Simulation summary

HSE predicts that the (001) surface of LiSr2NH2 (Pnma) (ending in H (out of LiH) over Li (out of LiH) and Sr, from the bulk band edges) has a surface ionization energy of 4.49 eV.
r²SCAN+rVV10 and r²SCAN predicts that SrGa2Te4 (I422) (remark: signs depend on the cell's orientation) has a piezoelectric strain coefficient (d14) of -4.4 pC/N.
r²SCAN predicts that Ca2MgIn (Cmcm) has a formation energy of -0.38 eV/atom.
r²SCAN predicts that ScTiIr₂ (P4/mmm) has a resistivity times mean free path along worst axis of 16.4 ×10⁻¹⁶ Ω m².
r²SCAN+rVV10 predicts that GaSn4Te5 (Immm) has a plasma frequency of 3.88 eV, a rms Fermi velocity of 7.41 ×10⁵ m/s, a resistivity times mean free path of 26.0 ×10⁻¹⁶ Ω m², a lowest plasma frequency of 3.83 eV, a highest plasma frequency of 3.93 eV and a resistivity times mean free path along best axis of 25.6 ×10⁻¹⁶ Ω m².
r²SCAN predicts that MgSn₆O₁₂ (R-3) has a width of the clear window above the lowest plasmon of 2.84 eV, a width of the hyperbolic range of photon energy of 0.01 eV, a chroma C* of 18, a lightness L* of 21, a redness a* of 9 and a yellowness b* of -16.
r²SCAN with spin–orbit coupling predicts that mobile electrons in Mg₃Sn₂O₇ (Cmc2₁) has a Seebeck coefficient at 600 K (doping 1e+18 per cm³) of -441 μV/K, a Seebeck coefficient at 600 K (doping 1e+19 per cm³) of -248 μV/K and a Seebeck coefficient at 600 K (doping 1e+20 per cm³) of -90 μV/K.
GGA-PBEsol predicts that Li₂SrGeSe₄ (I-42m) (under an applied pressure of 2 GPa) has an onset of strong absorption (10 per μm) of 2.744 eV, a reflectance at 589 nm of 25.49 %, a refractive index at 589 nm of 3.039, an extinction coefficient at 589 nm of 0.028, a refractive index at 193 nm of 1.972 and an extinction coefficient at 193 nm of 2.065.
PBEsol+DMFT gives a substitutional silver impurity at the tantalum site (AgTa) in NiTa₂O₆ (nickel tantalate) (P4₂/mnm) (on 1 of 8 sublattice sites) a largest lasting moment of a d shell in the paramagnet of 1.839 μB and a largest instantaneous moment of a d shell of 1.885 μB.
r²SCAN predicts that ScTi₂Ta (P4/mmm) has a resistivity times mean free path along worst axis of 15.4 ×10⁻¹⁶ Ω m² and a spin polarisation of current of -7 %.
r²SCAN predicts that NbNiB (C2/m) has a resistivity times mean free path along worst axis of 16.9 ×10⁻¹⁶ Ω m².
r²SCAN gives BiMgO₃ (P2₁/c) a field gradient Vzz (Mg) of -1.78 ×10²¹ V/m², a field gradient's asymmetry (Mg) of 0.77, a quadrupole coupling size (Mg) of 8.58 MHz and a highest NQR line (Mg) of 2.36 MHz.
PET-MAD-S 1.6 (machine-learned potential) predicts that Mg₄CdZnS₆ (P2/m) has a lowest optical phonon at the zone centre (negative if imaginary) of 70.79 cm⁻¹, a mean lattice thermal conductivity at 300 K of 1.498 W/(m K) and a mean lattice thermal conductivity at 300 K with a single isotope of each element of 1.505 W/(m K).
r²SCAN predicts that Ba₂NiRhGa₆ (R-3m) has a states at the Fermi level per eV per atom of its element (Ba 5d) of 0.25, a states at the Fermi level per eV per atom of its element (Ni 3d) of 0.34, a states at the Fermi level per eV per atom of its element (Rh 4d) of 0.54, a states at the Fermi level per eV per atom of its element (Ga 4s) of 0.039 and a states at the Fermi level per eV per atom of its element (Ga 4p) of 0.31.
r²SCAN predicts that Ti₆BiN (R-3m) has a permittivity at 633 nm (ε1) of 4.8 and a permittivity at 633 nm (ε2) of 30.
PBE0 gives an oxygen-site vacancy next to a substitutional nitrogen impurity at the oxygen site (VO–NO) in hexagonal lanthanum oxide (remark: a level of N_O–v_O may be missing) a transition level above valence band (+4/+2) of 2.15 eV, a transition level above valence band (+2/+1) of 2.37 eV, a transition level above valence band (+1/0) of 4.19 eV, a transition level above valence band (0/-1) of 4.70 eV and a transition level above valence band (-1/-2) of 5.55 eV.
r²SCAN gives BaAgZn (P63/mmc) a formation energy of -0.25 eV/atom.
HSE06 with spin–orbit coupling gives mobile electrons in Ga₇S₁₀ (R32) a Seebeck coefficient at 300 K (doping 1e+18 per cm³) of -590 μV/K, a Seebeck coefficient at 300 K (doping 1e+19 per cm³) of -392 μV/K, a Seebeck coefficient at 300 K (doping 1e+20 per cm³) of -204 μV/K and a Seebeck coefficient at 300 K (doping 1e+21 per cm³) of -45 μV/K.
r²SCAN gives ZnInF₃(11-23) (P6₃/mmc) (remark: perhaps lowered by a distortion) a surface energy of 0.34 J/m2.
r²SCAN gives Sr8Au2Zn (C2/m) a resistivity times mean free path along worst axis of 46.8 ×10⁻¹⁶ Ω m² and a spin polarisation of current of -10 %.
r²SCAN gives Ti₂VAg (P4/mmm) a shear modulus of 35.3 GPa, a Young's modulus of 95.9 GPa, a Poisson ratio of 0.36, a density of 6.46 g/cm³, a hydrostatic bulk modulus of 114 GPa and a universal anisotropy index of 1.8.
HSEsol gives ScNb₂B₆ (P6/mmm) a computed band gap of 0.00 eV.
HSE predicts that K₂HfSnS₄ (P2/m) has a computed band gap of 0.59 eV.
LDA+SOC predicts that B20 RuGe (P2₁3) (remark: doubtful: the gap is so narrow that the bands may be crossed or inverted) has a computed smallest direct gap of 0.153 eV. As measured, it has a band gap of 0.15 eV (B20 cubic, ceramic, electrical resistivity).